Simulation summary

rhombohedral SnPd2Ca (R-3m, rhombohedral), [1-100] axis strained by +4.5%, remaining dimensions unchanged | hybrid DFT (HSE06) | minimum optical phonon frequency ω_min at the Γ point (imaginary modes negative) 79.26 cm⁻¹
tetragonal AlZnPtRh (P4mm, tetragonal) | DFT (r2SCAN) | unscreened intraband plasma energy 5.31 eV | lowest principal unscreened plasma frequency 4.28 eV | lowest plasmon excitation energy 19.73 eV | negative of the ratio of the real to the imaginary part of the permittivity at 633 nm 0.19 | fraction of incident sunlight absorbed by an opaque specimen 39 % | VLT (10 nm film) 31 %
monoclinic La2NICl2 (C2/m, monoclinic) | r²SCAN+rVV10 | electron effective mass along the b axis 1.7 m_0 | effective mass of electrons at an angle of 2° to the crystallographic c axis 6.6 m_0 | m_e* (2° from a*) 23 m_0
triclinic NiBa2Te4O10Cl2 (P-1, triclinic), for T = 300 K | r²SCAN+U | median mean free path of heat-carrying phonons 17 nm | median v_g (heat carriers) 1.9 km s⁻¹ | median lifetime of the phonons responsible for heat conduction 8.6 ps
beta-Ga2O3 (C2/m), interstitial Mo | r²SCAN with HSE06 band edges (remark: further charges may be stable) | (+4/+3) defect level above the top of the valence band 2.71 eV | (+4/+3) defect level below the bottom of the conduction band 1.46 eV | (+3/+2) defect level above the top of the valence band 2.77 eV | (+3/+2) defect level below the bottom of the conduction band 1.41 eV
In0.375Ga0.625As0.25P0.75/GaAs on GaAs(001) | HSE06 with spin–orbit coupling | conduction band offset ΔE_c (positive if lower in the first layer) -0.089 eV | valence band offset ΔE_v (positive if lower in the second layer) -0.305 eV | computed band gap E_g of the first layer 1.698 eV | computed band gap E_g of the second layer 1.304 eV
tetragonal ordered Mg0.25Hg0.25Zn0.5S (I-42m, tetragonal) | r²SCAN+rVV10 | cell volume per atom 22 Å³/atom
triclinic Bi2O9S2 (P-1, triclinic) | DFT (r2SCAN) | cell volume per atom 14 Å³/atom; vs expt.: volume 13.49 Å³/atom (diffraction)
HfNi2Zn3 (P6/mmm) | DFT (r2SCAN) | density of electronic states at ε_F 0.69 per eV per atom
fcc Al(111)/orthorhombic Ag2SO4(001) stack | r²SCAN+rVV10 (remark: this method failed a lab check: work of separation) | work per unit area to separate the interface into two free surfaces 1.36 J/m2
cubic InP(110) deposited on cubic CdS(110) | hybrid DFT (HSE06) | valence band offset ΔE_v (positive if lower in the substrate) 0.92 eV; vs expt.: the interface of InP with CdS: valence band offset 0.77 eV (in size, (100) face, crystalline CdS on InP(100), photoemission)
triclinic PbThP2O8 (P-1, triclinic) | DFT (r2SCAN) | zz component of the Pb electric-field-gradient tensor in its principal axis system 7.65 ×10²¹ V/m² | EFG asymmetry (Pb) 0.64 | zz component of the Th electric-field-gradient tensor in its principal axis system 26.9 ×10²¹ V/m² | EFG asymmetry (Th) 0.95 | modulus of the thorium nuclear quadrupole coupling e²Qq/h 2022 MHz | highest-frequency Th NQR line 540 MHz